DFT results

1. orthorhombic Ba2Bi (Pnma): r2SCAN+rVV10 magnetisation 0.088 T, spin polarisation at Fermi level 35 %
2. tetragonal AgAl5Se8 (P-42m): r2SCAN+rVV10 and r2SCAN strongest Raman line 138 cm-1, strongest Raman line percent of area 27, strongest Raman line efficiency 740 ×10⁻⁹ per cm per sr, total Raman efficiency 2700 ×10⁻⁹ per cm per sr, mean electronic permittivity 5.64
3. cubic MgAu3B (Pm-3m): DFT-LDA volume 16.1 Å³/atom
4. B-Ta2O5, Er incorporated on the Ta sublattice (ErTa): r2SCAN with HSE06 band edges (remark: further charges may be stable; 4f levels left out) transition level below conduction band (-1/-2) 3.51 eV
5. monoclinic FeCrV4O12 (C2), T = 600 K: r2SCAN+U cubic forces at classical thermal displacements percent of harmonic 22, four phonon percent of heat carrying phonons scattering 22, tunnelling percent of conductivity 33
6. tetragonal CdMg4SSe4 (I-4m2): r²SCAN (remark: without LO-TO splitting) highest zone-center phonon frequency 356 cm-1
7. orthorhombic La3CoSn2 (Pnma): r²SCAN site moments (Co) 1.57 μB
8. tetragonal Li2BaBe4O6 (P4/ncc), T = 600 K: r²SCAN frequency below which heat is carried in 100 nm grains (50%) 86 cm-1, frequency below which heat is carried in 100 nm grains (90%) 494 cm-1
9. L10 NiFe (P4/mmm), +1.5% uniaxial strain along [100]: MACE-MPA-0 (machine-learned potential) volume 11.5 Å³/atom; vs expt.: unstrained NiFe (P4/mmm): volume 11.49 Å³/atom (diffraction)
10. tetragonal IrAuZn2 (I4/mmm): r²SCAN field gradient Vzz (Zn) -1.99 ×10²¹ V/m², field gradient's asymmetry (Zn) 0.00, quadrupole coupling size (Zn) 5.88 MHz, highest NQR line (Zn) 1.76 MHz
11. wolframite-type MgWO4 (P2/c), Li on Mg's site: r2SCAN with HSE06 band edges (remark: further charges may be stable) zero phonon line (electron capture at charge 0) 3.79 eV, relaxation energy (electron capture at charge 0) 1.28 eV, mean phonon energy (electron capture at charge 0) 56 meV, lower bound on the Huang Rhys factor (electron capture at charge 0) 23.0, classical barrier to nonradiative capture (electron capture at charge 0) 1.22 eV, emission peak if radiative (electron capture at charge 0) 2.50 eV
12. zircon-type YVO4: DD-r2SCANH calculated band gap 5.34 eV; vs expt.: optical gap 4.0 eV (approximate absorption edge)